First-principles data

| Formula | Symmetry | Case | Theory | Volume [Å³/atom] | observed |
|---|---|---|---|---|---|
| Nowotny–Juza lithium zinc arsenide | - | under 16 GPa | PET-MAD-S 1.6+D3(BJ) (machine-learned potential) | 14 | - |
| manganese(II) selenide | Pm-3m | - | DFT (PBE) | 17 | MnSe (P63mc): volume 24.70 Å³/atom (diffraction) |
| δ′-Al3Li | - | - | DFT-LDA | 16 | - |
| rock salt sodium hydride | - | - | DFT (PBE) | 14 | volume 14.53 Å³/atom (diffraction) |
| AlB2-type yttrium diboride | - | - | DFT (PBEsol) | 12 | volume 12.12 Å³/atom (diffraction) |
| AlBP2 | P3m1 | - | DFT-LDA | 15 | - |
| WCa2N2 | C2/m | +1.5% equibiaxial strain in (100) | SevenNet-0 (machine-learned potential) | 17 | - |
| GdK3F6 | P2_1/c | - | r²SCAN+rVV10 | 18 | - |
| AlRu2Mo | Fm-3m | - | AM05 | 14 | - |
| CoLiCs2Cl6 | P-3m1 | - | r2SCAN meta-GGA | 27 | - |
| ordered Sn0.125Si0.875 | I-42m | - | DFT (PBEsol) | 22 | - |
| zinc blende ZnS | F-43m | -3% equibiaxial strain in (001) | Stillinger-Weber (force field) | 19 | unstrained ZnS (F-43m): volume 19.78 Å³/atom (diffraction) |